DFT results

CsCo3S4 (Ima2, no. 46) by r²SCAN => largest atomic magnetic moment 2.34 Bohr magnetons, spontaneous magnetization 0.00 T
TiMn2Fe4Al4Si2 (Immm, no. 71) by r²SCAN => largest atomic magnetic moment 2.64 Bohr magnetons, spontaneous magnetization 0.81 T, modulus of the electron spin polarization P(EF) 42 %, energy advantage of parallel spin alignment over the best alternative arrangement 32.1 meV per magnetic atom
Co3CrO4(OH)4 (R3m, no. 160) by r2SCAN+rVV10 => largest atomic magnetic moment 2.35 Bohr magnetons, spontaneous magnetization 0.00 T, energy advantage of parallel spin alignment over the best alternative arrangement -2 meV per magnetic atom
pyrochlore Tl2Mn2O7 by r2SCAN+U => largest atomic magnetic moment 2.70 Bohr magnetons, spontaneous magnetization 0.57 T, energy advantage of parallel spin alignment over the best alternative arrangement 19 meV per magnetic atom [experiment: ordered moment = 2.91 μB (for Mn, neutron diffraction), saturation magnetisation = 0.4 T]
EuCo2Ga3 (Cmcm, no. 63) by PBE => largest atomic magnetic moment 6.71 Bohr magnetons, spontaneous magnetization 0.00 T, modulus of the electron spin polarization P(EF) 0.0 %, energy advantage of parallel spin alignment over the best alternative arrangement -2 meV per magnetic atom
Heusler Co2MnSi (Fm-3m) by PBE => largest atomic magnetic moment 2.89 Bohr magnetons, spontaneous magnetization 1.31 T, modulus of the electron spin polarization P(EF) 100 %, energy advantage of parallel spin alignment over the best alternative arrangement 103 meV per magnetic atom [experiment: ordered moment = 3.57 μB (Heusler, for Mn), saturation magnetisation = 1.282 T (bulk)]
Li6Mn3Sn5O16 (P1, no. 1) by r2SCAN+U => largest atomic magnetic moment 4.18 Bohr magnetons, spontaneous magnetization 0.00 T, energy advantage of parallel spin alignment over the best alternative arrangement -16 meV per magnetic atom
CrSbO4 (I41md) by r²SCAN => largest atomic magnetic moment 2.38 Bohr magnetons, spontaneous magnetization 0.00 T, energy advantage of parallel spin alignment over the best alternative arrangement -14 meV per magnetic atom
HfRhIn (F-43m, no. 216) by r²SCAN => largest atomic magnetic moment 0.19 Bohr magnetons, spontaneous magnetization 0.13 T, modulus of the electron spin polarization P(EF) 56 %, energy advantage of parallel spin alignment over the best alternative arrangement 15 meV per magnetic atom
VMo3H4 (P63/mmc, no. 194) by r²SCAN => largest atomic magnetic moment 0.70 Bohr magnetons, spontaneous magnetization 0.00 T, modulus of the electron spin polarization P(EF) 0.0 %, energy advantage of parallel spin alignment over the best alternative arrangement -2 meV per magnetic atom
PuSc2B2 (P-6m2, no. 187) by PBE => largest atomic magnetic moment 4.90 Bohr magnetons, spontaneous magnetization 0.00 T, modulus of the electron spin polarization P(EF) 0.0 %, energy advantage of parallel spin alignment over the best alternative arrangement -120 meV per magnetic atom
Li4Ni4FeO9 (C2/m, no. 12) by r2SCAN+U => largest atomic magnetic moment 3.94 Bohr magnetons, spontaneous magnetization 0.76 T, modulus of the electron spin polarization P(EF) 100 %, energy advantage of parallel spin alignment over the best alternative arrangement 7 meV per magnetic atom
LiAgCrF6 (C2/c, no. 15) by r2SCAN+U => largest atomic magnetic moment 2.38 Bohr magnetons, spontaneous magnetization 0.44 T
Cu2Al2CrSe5 (C2) by r2SCAN+rVV10 => largest atomic magnetic moment 3.46 Bohr magnetons, spontaneous magnetization 0.21 T, modulus of the electron spin polarization P(EF) 100 %, energy advantage of parallel spin alignment over the best alternative arrangement 7.6 meV per magnetic atom
CoMoTeO6 (P21212, no. 18) by r2SCAN+rVV10 => largest atomic magnetic moment 2.53 Bohr magnetons, spontaneous magnetization 0.00 T, energy advantage of parallel spin alignment over the best alternative arrangement -8 meV per magnetic atom [experiment: ordered moment = 3.59 μB (for Co, 2 K, powder neutron diffraction)]
Ba2RuO5 (P4/mmm, no. 123) by r²SCAN => largest atomic magnetic moment 0.91 Bohr magnetons, spontaneous magnetization 0.00 T, modulus of the electron spin polarization P(EF) 0.0 %, energy advantage of parallel spin alignment over the best alternative arrangement -32 meV per magnetic atom